{"formula": "diamond cubic Si", "sg": "Fd-3m", "case": "Te on Si's site", "xc": "HSE06", "charge-state transition level (+/2+) referenced to the VBM [eV]": 0.74, "charge-state transition level (+/2+) under the CBM [eV]": 0.41, "charge-state transition level (0/+) referenced to the VBM [eV]": 1.01, "charge-state transition level (0/+) under the CBM [eV]": 0.13, "measured": "Si (Fd-3m): defect level above the valence band = 0.73 eV (for Te, double donor, Te+/Te2+ (A-center), optical threshold, approximate, photo-ESR), defect level below the conduction band = 0.202 eV (single crystal, for Te, double donor, shallow B-center (Te0), thermal activation energy, Hall effect), defect level below the conduction band = 198.8 meV (for Te, donor, optical ionisation energy), defect level below the conduction band = 198.8 meV (for Te, neutral substitutional donor, ground state 1s(A1))"}
{"formula": "tetragonal Ag2MgGeSe4", "sg": "I-42m, No. 121", "xc": "HSE06", "volume [Å³/atom]": 26.1}
{"formula": "trigonal La6NiGe2S14", "sg": "P3, No. 143", "xc": "r2SCAN", "calculated VBM–CBM gap [eV]": 1.67}
{"formula": "monoclinic Cs2ZrBr5Cl", "sg": "Cm, No. 8", "xc": "r2SCAN", "mean clamped-ion dielectric constant": 3.225, "n∞ (orientational average)": 1.796}
{"formula": "orthorhombic Ba(SeH)F", "sg": "Amm2, No. 38", "xc": "r2SCAN", "number of 5p electrons per barium atom in filled states": 6.0, "Ba 5p-band center vs. VBM (occupied states) [eV]": -11.68, "number of 1s electrons per hydrogen atom in filled states": 0.6, "H 1s-band center vs. VBM (occupied states) [eV]": -4.52, "number of 4p electrons per selenium atom in filled states": 4.9, "Se 4p-band center vs. VBM (occupied states) [eV]": -1.54}
{"formula": "rhombohedral MgCr2SnSe6", "sg": "R3, No. 146", "xc": "r2SCAN", "calculated smallest direct gap [eV]": 0.72, "calculated band gap including spin-orbit coupling [eV]": 0.49}
{"formula": "Sb2TeCl", "sg": "R-3m", "xc": "r²SCAN+rVV10", "number of 5s electrons per antimony atom in filled states": 1.9, "Sb 5s-band center vs. VBM (occupied states) [eV]": -8.92, "number of 5p electrons per antimony atom in filled states": 2.8, "Sb 5p-band center vs. VBM (occupied states) [eV]": -3.49, "number of 5s electrons per tellurium atom in filled states": 1.9, "Te 5s-band center vs. VBM (occupied states) [eV]": -11.96}
{"formula": "Cs4Al2O4(O2)", "sg": "C2/m", "xc": "r²SCAN0", "volume [Å³/atom]": 21.4}
{"formula": "monoclinic KSe3", "sg": "C2, No. 5", "xc": "r²SCAN+rVV10", "calculated Kane parameter Ep for the transition across the lowest direct bandgap [eV]": 0.40}
{"formula": "CuAu-ordered GaAlN2", "case": "(100) slab, GaN-terminated, with AlN beneath, from the bulk band edges", "xc": "HSE06", "surface electron affinity χ [eV]": 2.62}
{"formula": "orthorhombic Fr3OsH7", "sg": "Fmm2, No. 42", "xc": "r2SCAN", "b-axis electron effective mass [m_0]": 0.19, "me*[001] [m_0]": 0.77, "electron effective mass along a [m_0]": 0.78}
{"formula": "rhombohedral bismuth ferrite", "sg": "R3c, No. 161", "case": "vanadium on the Bi site, 1 in 8", "xc": "HSE06", "calculated energy of the lowest unoccupied state relative to the highest occupied state [eV]": 2.699, "total spin magnetic moment of the cell [Bohr magnetons]": 2, "maximum local spin moment [Bohr magnetons]": 4.120}
{"formula": "orthorhombic SrAcPd2", "sg": "Amm2, No. 38", "xc": "r2SCAN", "(ρλ)_max (worst transport axis) [×10⁻¹⁶ Ω m²]": 21.2}
{"formula": "orthorhombic LaZrAgN", "sg": "Cmcm, No. 63", "case": "+1% biaxial strain in the (100) plane", "xc": "r2SCAN", "electronic DOS in a window of about ±0.2 eV centered on the Fermi energy [states/eV per atom]": 0.514, "energy relative to the unstrained structure [meV per atom]": 2.263, "average of the two in-plane principal stresses (tension taken as positive) [GPa]": 1.964}
{"formula": "CdZn3PbO6", "sg": "R3m", "xc": "r2SCAN", "volume [Å³/atom]": 13.2}
{"formula": "tetragonal Y4Ni3Al16", "sg": "P4/mmm, No. 123", "xc": "r2SCAN", "absorptive part ε2 of the interband dielectric function averaged from 800 to 2500 nm": 35}
{"formula": "monoclinic Ba3Bi2(PO4)4", "sg": "C2/c, No. 15", "case": "Bi_Ba defect, site 4e at 0 0.05 0.25", "xc": "r²SCAN with HSE06 band edges", "zero-phonon transition energy for hole capture by the q = 0 defect [eV]": 3.83, "lattice relaxation energy for hole capture by the 0 charge state [eV]": 1.54, "average phonon energy ⟨ħω⟩ for hole trapping at a defect of charge 0 [meV]": 46, "classical hole capture barrier from the configuration coordinate diagram (initial charge 0) [eV]": 0.85, "peak photon energy emitted if hole capture by the 0 charge state is radiative [eV]": 2.29, "spectral width of the emission at room temperature (h⁺ capture, initial q = 0) [eV]": 0.74}
{"formula": "NaHgPO4", "sg": "Cmcm", "xc": "r2SCAN", "volume [Å³/atom]": 12.7}
{"formula": "VHfS4", "sg": "P-6m2", "case": "on the lattice of WHfS4", "xc": "r²SCAN+D3(BJ)", "magnetic moment per atom [μB per atom]": 0.17}
{"formula": "tetragonal Mg2Ir3PtSi4", "sg": "P-4m2, No. 115", "xc": "r2SCAN", "11 component of the elastic stiffness tensor in Voigt notation [GPa]": 222, "12 component of the elastic stiffness tensor in Voigt notation [GPa]": 152, "13 component of the elastic stiffness tensor in Voigt notation [GPa]": 139, "33 component of the elastic stiffness tensor in Voigt notation [GPa]": 302, "44 component of the elastic stiffness tensor in Voigt notation [GPa]": 44.1, "66 component of the elastic stiffness tensor in Voigt notation [GPa]": 86.9}
{"formula": "I4/mmm La2O2Te(102) on Pm-3m PbTiO3(100)", "xc": "r²SCAN+rVV10", "ideal work of separation [J m-2]": 1.63, "minimum atom–atom distance between film and substrate [angstrom]": 1.85, "interface dipole [eV]": -1.06}
{"formula": "CeP", "sg": "Fm-3m", "xc": "r²SCAN+rVV10", "Ce atomic magnetic moment μ(Ce) [Bohr magnetons]": 0.84, "measured": "ordered moment = 0.8 μB (for Ce)"}
{"formula": "cubic germanium diselenide", "sg": "Fd-3m, No. 227", "xc": "r2SCAN", "density ρ [g/cm^3]": 5.52, "formation energy with respect to competing phases [meV per atom]": 183, "cohesion energy [eV per atom]": 3.11, "measured": "GeSe2 (layered, α-GeS2 type, P21/c): density = 4.39 g/cm³; GeSe2 (phase not stated): cohesive energy = 3.14 eV per atom (heats of formation)"}
{"formula": "amorphous Tb2O3 on Si(001)", "xc": "r²SCAN with dielectric-dependent hybrid r²SCAN band edges", "remark": "a learned potential made the glass; this method failed its lab check; 4f levels left out", "VBO (barrier for holes) [eV]": 2.76, "internal photoemission barrier [eV]": 2.82}